Calculated properties

trigonal TaSn₃SSe₇ [P3m1], (0001)-plane biaxial strain: +1% by r2SCAN+D3(BJ) -> lattice constant a 3.761 Å, lattice constant c 24.60 Å, density 6.182 g/cm³, mean distance to the nearest neighbour 2.667 Å, shortest distance from Se to its first shell of neighbours 2.644 Å, longest distance from Se to its first shell of neighbours 2.695 Å
monoclinic SnGe₅ [Cm], at a pressure of 0.5 GPa by DFT (r2SCAN) -> lattice constant a 15.29 Å, lattice constant b 4.091 Å, lattice constant c 9.794 Å, density 5.434 g/cm³, mean distance to the nearest neighbour 2.482 Å, shortest distance from Ge to its first shell of neighbours 2.428 Å
orthorhombic silicon(IV) sulfide [Ibam], uniaxial strain ∥ [100]: +3% by HSE06+D3 -> lattice constant a 5.732 Å, lattice constant b 9.992 Å, lattice constant c 5.536 Å, density 1.932 g/cm³, mean distance to the nearest neighbour 2.126 Å, shortest distance from Si to its first shell of neighbours 2.126 Å [experiment: SiS2 (Ibam): a = 5.564 Å (structure determination, on the paper's own axes); unstrained SiS2 (Ibam): density 2020 kg/m³, or 2.02 g/cm³ (298 K)]
trirutile zinc tantalate, point defect Sc_Ta, 1-in-8 replacement by DFT (r2SCAN) -> lattice constant a 4.752 Å, lattice constant c 9.258 Å, mean distance from the doped site to its 6 nearest neighbours 2.094 Å, change in volume per atom 0.776 %
beta-ZrSi [Cmcm], -1% uniaxial strain along [001] by DFT (r2SCAN) -> lattice constant a 3.792 Å, lattice constant b 9.955 Å, lattice constant c 3.718 Å, density 5.646 g/cm³, mean distance to the nearest neighbour 2.583 Å, shortest distance from Si to its first shell of neighbours 2.428 Å [experiment: ZrSi (Cmcm): a = 3.752, b = 9.9, c = 3.749 Å (powder, Debye-Scherrer X-ray diffraction, on the paper's own axes); unstrained ZrSi (phase not stated): density 5.56 g/cm³ (X-ray)]
monoclinic CdSnGeO₅ [C2/c] by hybrid DFT (HSE06) -> lattice constant a 6.928 Å, lattice constant b 8.890 Å, lattice constant c 7.394 Å, density 6.164 g/cm³, mean distance to the nearest neighbour 1.863 Å, β of the conventional cell 114.8 °
tetragonal Ru₄Pt₃ [I4/mmm] by DFT (r2SCAN) -> lattice constant a 2.708 Å, lattice constant c 27.23 Å
monoclinic Re₄Si₇ [Cm] by rev-vdW-DF2 -> lattice constant a 23.237 Å, lattice constant b 3.154 Å, lattice constant c 8.324 Å, cell angle β 92.85 degrees
orthorhombic Hf₅Co₂Pt [Fmmm], point defect Ir_Co, 1-in-8 replacement by DFT (r2SCAN) -> lattice constant a 9.068 Å, lattice constant b 9.781 Å, lattice constant c 13.11 Å, mean distance from the doped site to its 9 nearest neighbours 2.733 Å, change in volume per atom 1.153 %
hexagonal MgAlB₄ [P6/mmm] by DFT (r2SCAN) -> lattice constant a 3.029 Å, lattice constant c 6.707 Å, density 2.946 g/cm³, mean distance to the nearest neighbour 1.974 Å [experiment: a = 3.047, c = 6.724 Å (298 K, synchrotron X-ray powder diffraction)]
claudetite (diarsenic trioxide) by vdW-DF-cx -> lattice constant a 4.505 Å, lattice constant b 12.731 Å, lattice constant c 6.717 Å, cell angle β 126.88 degrees [experiment: a = 4.546, b = 13.001 Å (X-ray diffraction, on the paper's own axes)]
chalcopyrite copper aluminum telluride by DFT (r2SCAN) -> lattice constant a 6.042 Å, lattice constant c 12.011 Å [experiment: a = 6.023, c = 11.923 Å (chalcopyrite, 300 K, X-ray powder diffraction)]
CeSi [Pnma] by BEEF-vdW -> lattice constant a 8.252 Å, lattice constant b 3.904 Å, lattice constant c 5.932 Å [experiment: a = 8.301, b = 3.966, c = 5.965 Å (295 K, neutron powder diffraction, on the paper's own axes)]
orthorhombic Zr₄N [Cmce] by DFT (r2SCAN) -> lattice constant a 6.468 Å, lattice constant b 11.49 Å, lattice constant c 5.257 Å, density 6.441 g/cm³, mean distance to the nearest neighbour 2.254 Å
tetragonal SrPtGa₂Si [I4mm], at a pressure of 7.5 GPa by DFT (r2SCAN) -> lattice constant a 4.186 Å, lattice constant c 10.49 Å, density 8.138 g/cm³, mean distance to the nearest neighbour 2.565 Å, shortest distance from Si to its first shell of neighbours 2.351 Å, longest distance from Si to its first shell of neighbours 2.593 Å
orthorhombic CsTmCdTe₃ [Cmcm] by rev-vdW-DF2 -> lattice constant a 4.453 Å, lattice constant b 16.730 Å, lattice constant c 11.675 Å [experiment: a = 4.457, b = 16.824, c = 11.696 Å (293 K, diffraction, on the paper's own axes)]
TaMnIrTl [F-43m] by DFT (r2SCAN) -> lattice constant a 6.330 Å, density 16.56 g/cm³, mean distance to the nearest neighbour 2.741 Å, mean distance from Tl to its 8 nearest neighbours 2.741 Å
trigonal YScN₂ [P3̄m1] by DFT (r2SCAN) -> lattice constant a 3.326 Å, lattice constant c 16.29 Å
monoclinic Pd₄AuIn [C2/m], at a pressure of 9 GPa by DFT (r2SCAN) -> lattice constant a 8.788 Å, lattice constant b 3.881 Å, lattice constant c 5.660 Å, density 13.36 g/cm³, mean distance to the nearest neighbour 2.767 Å, shortest distance from In to its first shell of neighbours 2.765 Å
WPO5 [C2/c] by DFT (r2SCAN) -> lattice constant a 7.112 Å, lattice constant b 7.858 Å, lattice constant c 7.271 Å
MgHgSn2P4 [I-4] by DFT (r2SCAN) -> lattice constant a 5.913 Å, lattice constant c 11.54 Å
ZrNbAs [I4/mmm], +0.8% biaxial strain in the (001) plane by DFT (r2SCAN) -> lattice constant a 3.937 Å, lattice constant c 14.45 Å, density 7.685 g/cm³, mean distance to the nearest neighbour 2.771 Å, shortest distance from Nb to its first shell of neighbours 2.784 Å, longest distance from Nb to its first shell of neighbours 2.788 Å
triclinic C₂₃H₁₁F₅O₂S₂ [P1̄] by rVV10 -> lattice constant a 8.141 Å, lattice constant b 9.826 Å, lattice constant c 12.37 Å, density 1.756 g/cm³, mean distance to the nearest neighbour 1.263 Å [experiment: a = 8.326, b = 9.951, c = 12.787 Å (293 K, X-ray diffraction, on the paper's own axes)]
triclinic AgBi₃S₆ [P1̄] by DFT (r2SCAN) -> lattice constant a 4.219 Å, lattice constant b 6.952 Å, lattice constant c 8.782 Å, density 6.210 g/cm³, mean distance to the nearest neighbour 2.581 Å, shortest distance from S to its first shell of neighbours 2.402 Å